Measurements on unstrained La2O2S (hexagonal, P-3m1) find a thermal conductivity of 0.05 W/(cm K) (single crystal). PET-OMAD-S+D3(BJ) (machine-learned potential) predicts that hexagonal lanthanum oxysulphide in P-3m1 (biaxially strained by +4.5% in the (0001) plane) has a mean lattice thermal conductivity at 300 K of 2.244 W/(m K), a lattice thermal conductivity across the c axis at 300 K of 2.156 W/(m K), a lattice thermal conductivity along the c axis at 300 K of 2.418 W/(m K) and a mean lattice thermal conductivity at 300 K with a single isotope of each element of 2.245 W/(m K).
PET-MAD-S 1.6 (machine-learned potential) predicts that delafossite silver indium oxide in R-3m has a mean lattice thermal conductivity at 300 K of 14.96 W/(m K), a lattice thermal conductivity across the c axis at 300 K of 13.87 W/(m K), a lattice thermal conductivity along the c axis at 300 K of 17.12 W/(m K) and a mean lattice thermal conductivity at 300 K with a single isotope of each element of 15.02 W/(m K).
PET-MAD-S 1.6+D3(BJ) (machine-learned potential) gives half-Heusler HfPdSn a mean lattice thermal conductivity at 300 K of 19.16 W/(m K) and a mean lattice thermal conductivity at 300 K with a single isotope of each element of 19.81 W/(m K).
In the lab, unstrained SiC (β, F-43m) shows a thermal conductivity of 4.9 W/(cm K), or 490 W/(m K). PET-OMAD-S (machine-learned potential) predicts that 3C-SiC in F-43m (+3.6% shear strain between [001] and [110]) has a mean lattice thermal conductivity at 300 K of 467.7 W/(m K) and a mean lattice thermal conductivity at 300 K with a single isotope of each element of 544.6 W/(m K).
In experiments on ZnO (P63mc), the thermal conductivity is 54 W/(m K) (300 K, handbook value). DFT (PBEsol) predicts that zinc monoxide in F-43m has a mean lattice thermal conductivity at 300 K of 51.13 W/(m K) and a mean lattice thermal conductivity at 300 K with a single isotope of each element of 57.42 W/(m K).
DFT (PBEsol) gives AlBN2 in P-4m2 a mean lattice thermal conductivity at 300 K of 117.4 W/(m K), a lattice thermal conductivity across the c axis at 300 K of 124.4 W/(m K), a lattice thermal conductivity along the c axis at 300 K of 103.5 W/(m K) and a mean lattice thermal conductivity at 300 K with a single isotope of each element of 120.4 W/(m K).
DFT (PBEsol) predicts that Hf2N2S in P-3m1 (3 GPa) (remark: doubtful) has a mean lattice thermal conductivity at 300 K of 15.23 W/(m K), a lattice thermal conductivity across the c axis at 300 K of 17.78 W/(m K) and a mean lattice thermal conductivity at 300 K with a single isotope of each element of 15.45 W/(m K).
PET-OMat-S+D3(BJ) (machine-learned potential) gives ScCuS2 in P3m1 (+1.6% strain applied along the [0001] axis) a mean lattice thermal conductivity at 300 K of 4.615 W/(m K), a lattice thermal conductivity across the c axis at 300 K of 5.063 W/(m K), a lattice thermal conductivity along the c axis at 300 K of 3.720 W/(m K) and a mean lattice thermal conductivity at 300 K with a single isotope of each element of 4.636 W/(m K).